| crystal | space group | case | method | calculated band gap E_g [eV] | observed |
|---|---|---|---|---|---|
| Pt2V | Cmcm, no. 63 | - | DFT-r2SCAN | 0.00 | - |
| C6H24I2N4O2 | P21/c, no. 14 | - | r2SCAN+rVV10 | 4.77 | - |
| NbTiHfCo6Si6 | Fmm2, no. 42 | - | DFT-r2SCAN | 0.00 | - |
| ZrGd4O4Se4 | C2/m, no. 12 | - | DFT-HSE06 | 1.80 | - |
| Al5Cu | P2/m, no. 10 | - | WC | 0.00 | - |
| AlIn2O4 | R-3m, no. 166 | - | DFT-r2SCAN | 0.00 | - |
| In3Hf2Mg | P2/m, no. 10 | - | DFT-HSE06 | 0.00 | - |
| SnPt3S3Se5 | Pm | +2% biaxial strain in the (001) plane | HSE06+D3(BJ) | 0.49 | - |
| NbTaBaF6 | P312, no. 149 | - | optPBE-vdW | 0.36 | - |
| NiPb2F6 | P-3m1, no. 164 | - | DFT-HSE06 | 5.12 | - |
| Y3Ag3Ge2Si | P-62m | - | DFT-HSE06 | 0.00 | - |
| Zr3N4 | Fd-3m | - | r2SCAN+rVV10+SOC | 0.95 | Zr3N4 (cubic Th3P4 type, I-43d): band gap = 1.6 eV (direct; spectroscopy combined with theory, soft X-ray spectroscopy) |
| LaAg2Zn | R-3m | (11-20) surface, 4.6 Å film | optPBE-vdW | 0.00 | - |
| PdMgO3 | R-3, no. 148 | - | DFT-PBEsol | 1.62 | - |
| BaAlGe | P213 | - | DFT-r2SCAN | 0.00 | BaAlGe (P-6m2): band gap = 0 eV (a metal, no gap) |
| GaAl2Zn6V3 | C2/m, no. 12 | -0.75% biaxial strain in the (001) plane | DFT-HSE06 | 0.00 | - |
| KUTaS6 | P312 | - | DFT-HSE06 | 1.73 | - |
| Ni3Ta | Pmmn, no. 59 | - | DFT-r2SCAN | 0.00 | - |
| C4H6N2S2Ge | Pmmn | - | r2SCAN+D3(BJ) | 3.68 | - |
| W2MnRbO8 | C2/m, no. 12 | - | DFT-HSE06 | 3.47 | - |
| C12H36Br2P4Tc | I-42m | - | DFT-HSE06 | 1.88 | - |
| Co8VNbLu2 | P-4m2, no. 115 | 1 + 1 superlattice | PBEsol+DMFT | 0.00 | - |
| Zn3AuSr4 | Pmm2, no. 25 | - | HSE12 | 0.00 | - |
| ZnSc2GeN4 | I-4, no. 82 | +1.6% biaxial strain in the (110) plane | HISS | 4.46 | - |
| NbZr2N3 | Immm, no. 71 | - | DFT-PBEsol | 0.00 | - |
| NpKF6 | Fm-3m, no. 225 | - | DFT-HSE06 | 3.53 | - |
| BaRb2H4 | I-42d, no. 122 | - | DFT-r2SCAN | 3.24 | - |
| C4H8N3O4P | P1, no. 1 | at 4.5 GPa | HSE06+D3 | 4.43 | - |
| KTlPb2Cl8 | P2/m | - | r2SCAN+rVV10 | 1.70 | - |
| Rh2Mn2MgP4 | P21/c, no. 14 | - | DFT-r2SCAN | 0.00 | - |
| V2CAs2 | C2/m, no. 12 | - | HSE06+D3(BJ) | 0.00 | - |
| Co8Cr | I4/mmm, no. 139 | +2.4% uniaxial strain along [100] | PBEsol+DMFT | 0.00 | - |